formula & space group & case & functional & remark & result & expt. \\
\hline
BaZn₃Ge₂ & C2/m & - & r2SCAN meta-GGA & - & 400–700 nm absorption cross section per volume of a sphere in water in the small-particle limit 11 μm²/μm³; 700–1350 nm absorption cross section per volume of a sphere in water in the small-particle limit 4.4 μm²/μm³ & - \\
Zr3N4 & Pnma & - & r²SCAN+rVV10 & - & bulk modulus 211 GPa & Zr3N4 (I-43d): bulk modulus = 213 GPa (equation of state) \\
ordered Hf₁.₅Ti₁.₅In & Pmmm & - & r2SCAN meta-GGA & - & Hf 5d projected DOS at the Fermi level (states/eV per Hf atom) 0.72; Ti 3d projected DOS at the Fermi level (states/eV per Ti atom) 0.84; In 5s projected DOS at the Fermi level (states/eV per In atom) 0.007; In 5p projected DOS at the Fermi level (states/eV per In atom) 0.16 & - \\
(100) ordered Mg₀.₄Cd₀.₂Zn₀.₄S surface & I-4m2 & d_slab = 5.9 Å & r2SCAN meta-GGA & - & surface energy σ 0.61 J/m² & - \\
Na₂MnO₂ & P-3m1 & - & r2SCAN meta-GGA & - & electronic density of states near the Fermi level (within about 0.2 eV) 0.437 states/eV per atom; spin polarisation of the electronic states near the Fermi level 82.51 %; maximum local spin moment 3.907 μB & - \\
Sc₅Rh₆In & Immm & - & r2SCAN meta-GGA & - & ħω_p 3.21 eV; root-mean-square Fermi velocity 5.28 ×10⁵ m/s; λ × ρ0 26.8 ×10⁻¹⁶ Ω m²; smallest principal plasma frequency 3.03 eV; maximum Drude plasma frequency 3.44 eV; ρλ product along the best axis 23.7 ×10⁻¹⁶ Ω m² & - \\
RhPt & R-3m & (10-11) surface, 4.7 Å film & PET-MAD-S 1.6 (machine-learned potential) & - & surface energy σ 2.26 J/m² & - \\
rock-salt ZrP & - & - & r2SCAN meta-GGA & - & bulk modulus 142 GPa & - \\
Mg₃WO₆ & P2₁/c & - & r2SCAN meta-GGA & - & electronic band gap at the r2SCAN level without SOC 3.64 eV & - \\
a-Ge₂₅As₉S₅₂.₈Te₁₃.₂ & - & - & r²SCAN+D3 & a learned potential made the glass & calculated electronic band gap ignoring tail states 1.81 eV & - \\
Rb₃K₂PuO₆ & C2/m & - & r²SCAN+U & - & valence band edge splitting ΔEv between spin channels 0.05 eV; CBM offset between the two spin channels 0.25 eV & - \\
In₂B₂P₃As & P-4m2 & - & OFR2 & - & electronic density of states near the Fermi level (within about 0.2 eV) 0.110 states/eV per atom & - \\